Computed values

| compound | space group | case | functional | result | observed |
|---|---|---|---|---|---|
| BaPPt | No. 187 | - | PBEsol, harmonic, at constant volume | vibrational heat capacity at 298 K from PBEsol harmonic phonon calculations 71.4 J/(mol K) | - |
| YCo3B2 | P6/mmm | - | PET-OMAD-S (machine-learned potential) | mean linear expansion coefficient α at 300 K 8.587 ×10⁻⁶ K⁻¹; overall Grueneisen parameter (T = 300 K) 1.643; molar heat capacity at constant pressure and 300 K 125.10 J/(mol K); standard entropy at 298.15 K 131.82 J/(mol K) | - |
| LiAlS2 | Pna21 | - | a learned potential, harmonic, on a structure that the potential relaxed and DFT didn't | upper-to-lower edge frequency ratio of the lowest phonon band gap (machine-learning potential, 1 if no gap) 1.19; zero-point vibrational energy (ZPVE) from a machine-learning interatomic potential 55.4 meV per atom; harmonic lattice entropy at 298 K from ML force field phonons 87.2 J/(mol K) | - |
| LaCo2H6 | P6/mmm | element: H | PET-OMat, harmonic (on a structure that the potential relaxed and DFT didn't) | upper-to-lower edge frequency ratio of the lowest phonon band gap (machine-learning potential, 1 if no gap) 2.28; zero-point vibrational energy (ZPVE) from a machine-learning interatomic potential 146.8 meV per atom; harmonic lattice entropy at 298 K from ML force field phonons 115.2 J/(mol K); constant-volume heat capacity CV at 298 K (MLIP, harmonic approximation) 98.1 J/(mol K); MLIP-predicted mean hydrogen phonon frequency 1104 cm⁻¹; MLIP-predicted per-axis RMS thermal displacement of H atoms at 298 K 0.143 Å | - |
| CeNSb | No. 129 | - | r²SCAN, harmonic, at constant volume | harmonic heat capacity at 298 K by r2SCAN 67.5 J/(mol K) | - |
| fcc Pd | - | - | PET-OMAD-S (machine-learned potential) | mean linear expansion coefficient α at 300 K 12.95 ×10⁻⁶ K⁻¹; overall Grueneisen parameter (T = 300 K) 2.938; molar heat capacity at constant pressure and 300 K 24.64 J/(mol K); standard entropy at 298.15 K 35.48 J/(mol K) | linear thermal expansion coefficient 11.8 10⁻⁶/K (273 to 373 K), Grüneisen parameter 2.23 (derived from expansion, compressibility and heat capacity), heat capacity 26.3 J/(mol K) (273 to 373 K, mean over range), standard entropy 37.6 J/(mol K) (298 K) |
| LaB2C4 | Cc | - | a learned potential, quasi-harmonic to first order, at constant pressure, on a structure that the potential relaxed and DFT didn't | constant-pressure heat capacity at 300 K from a machine-learning potential 83.3 J/(mol K) | - |
| B6TiZr2 | No. 166 | - | PBEsol | mean linear expansion coefficient α at 300 K 4.732 ×10⁻⁶ K⁻¹; overall Grueneisen parameter (T = 300 K) 1.319; molar heat capacity at constant pressure and 300 K 141.48 J/(mol K); standard entropy at 298.15 K 99.00 J/(mol K) | - |
| AgAsMg | No. 216 | - | PBEsol | mean linear expansion coefficient α at 300 K 18.35 ×10⁻⁶ K⁻¹; overall Grueneisen parameter (T = 300 K) 2.076; molar heat capacity at constant pressure and 300 K 74.01 J/(mol K); standard entropy at 298.15 K 117.48 J/(mol K) | - |
| Se2TlY | No. 166 | - | PET-OMAD-S (machine-learned potential) | standard entropy at 298.15 K 185.04 J/(mol K) | - |
| Ag2BaRb4Sr | No. 156 | - | a learned potential, harmonic, on a structure that the potential relaxed and DFT didn't | upper-to-lower edge frequency ratio of the lowest phonon band gap (machine-learning potential, 1 if no gap) 1.07; zero-point vibrational energy (ZPVE) from a machine-learning interatomic potential 11.1 meV per atom; harmonic lattice entropy at 298 K from ML force field phonons 480.8 J/(mol K) | - |
| Tl2Cd3(CN2)4 | C2/m | - | a learned potential, harmonic, at constant volume, on a structure that the potential relaxed and DFT didn't | constant-volume heat capacity CV at 298 K (MLIP, harmonic approximation) 303 J/(mol K) | - |
| AuCu3-type In3Sc | No. 221 | - | PET-OMAD-S (machine-learned potential) | lowest zone-centre optic mode frequency (negative when imaginary) 89.80 cm⁻¹; mean linear expansion coefficient α at 300 K 14.65 ×10⁻⁶ K⁻¹; overall Grueneisen parameter (T = 300 K) 1.511; molar heat capacity at constant pressure and 300 K 98.92 J/(mol K); standard entropy at 298.15 K 167.32 J/(mol K) | - |
| anatase O2Ti | No. 141 | at 2.5 GPa | PET-OMAD-S (machine-learned potential) | lowest zone-centre optic mode frequency (negative when imaginary) 132.9 cm⁻¹; mean linear expansion coefficient α at 300 K 4.103 ×10⁻⁶ K⁻¹; overall Grueneisen parameter (T = 300 K) 0.837; molar heat capacity at constant pressure and 300 K 55.89 J/(mol K); standard entropy at 298.15 K 51.72 J/(mol K) | O2Ti (anatase, I41/amd) at ambient pressure: linear thermal expansion coefficient 10.2 10⁻⁶/K (polycrystal), heat capacity 56.7 J/(mol K) (298 K), standard entropy 50 J/(mol K) (298.15 K); O2Ti (rutile, P42/mnm) at ambient pressure: Grüneisen parameter 1.3 (298 K) |
| rock-salt BaTe | No. 225 | - | PET-OMAD-S (machine-learned potential) | mean linear expansion coefficient α at 300 K 17.61 ×10⁻⁶ K⁻¹; overall Grueneisen parameter (T = 300 K) 1.635; molar heat capacity at constant pressure and 300 K 50.54 J/(mol K); standard entropy at 298.15 K 101.88 J/(mol K) | standard entropy 99.6 J/(mol K) (298 K) |
| face-centered cubic Au | - | at 4.5 GPa | PBEsol | mean linear expansion coefficient α at 300 K 12.04 ×10⁻⁶ K⁻¹; overall Grueneisen parameter (T = 300 K) 2.960; molar heat capacity at constant pressure and 300 K 25.41 J/(mol K); standard entropy at 298.15 K 46.08 J/(mol K) | Au (Fm-3m) at ambient pressure: linear thermal expansion coefficient 14 10⁻⁶/K (bonding wire), heat capacity 25.4 J/(mol K) (298.15 K, evaluated compilation); Au (close-packed, Fm-3m) at ambient pressure: Grüneisen parameter 3.1; Au (fcc, Fm-3m) at ambient pressure: standard entropy 47.4 J/(mol K) (298.15 K) |